DFT results

1. MgGeO3 (magnesium metagermanate) in C2/m, No. 12: GW (G0W0@PBE) computed band gap 4.98 eV [observed: MgGeO3 (Pbca): optical gap = 5.68 eV (polycrystal, 295 K, diffuse reflectance)]
2. YAl3C3 in P63/mmc: r2SCAN+rVV10 computed band gap 0.20 eV
3. yttrium chloride Y3Cl7 in P3m1, No. 156, start: r²SCAN: GW (G0W0@r2SCAN) computed band gap 2.47 eV
4. Pb2SbAuTe5 in P3m1, No. 156: rev-vdW-DF2 computed band gap 0.00 eV
5. lanthanum antimonide LaSb3 in Pm-3m, No. 221: DFT (PBE) computed band gap 0.00 eV
6. intermetallic W2Pt in Fm-3m, No. 225: r2SCAN+rVV10 computed band gap 0.00 eV
7. potassium hafnium oxide K2HfO3 in Pnma, No. 62: an optimally tuned hybrid with spin-orbit coupling computed band gap 6.48 eV
8. cubic strontium fluoride in Fm-3m, No. 225: PBE+D3 computed band gap 6.76 eV
9. BaFe2O4 (barium monoferrite) in C2, No. 5: r2SCAN+rVV10 computed band gap 2.52 eV
10. Hg3(BO3)2 (mercury(II) orthoborate) in R-3c, No. 167: HSE06 hybrid DFT computed band gap 4.07 eV
11. 2H-molybdenum ditelluride in P63/mmc, No. 194, two-dimensional crystal, 1-layer-thick film: r2SCAN+rVV10 computed band gap 1.17 eV [observed: MoTe2 (P63/mmc): optical gap = 1.1 eV (nanostructure, 1 layer, absorption spectrum)]
12. Mo2NbTe5I in R3m, No. 160: HSE06 with spin-orbit coupling computed band gap 0.38 eV
13. La3PSe3 in Pm-3m, No. 221: DD-r2SCANH with spin-orbit coupling computed band gap 1.15 eV
14. sodium copper phosphide Na2CuP in Cmcm, No. 63: DD-r2SCANH with spin-orbit coupling computed band gap 1.38 eV
15. zinc-blende AlAs in F-43m, -3% uniaxial strain along [111], other dimensions held: GW (G0W0@PBE) computed band gap 1.81 eV [observed: unstrained AlAs (cubic, F-43m): band gap = 2.16 eV (indirect)]
16. cubic zinc(II) selenide, at 2 GPa: AM05 computed band gap 1.43 eV [observed: ZnSe (F-43m): band gap = 2.7 eV (p-type)]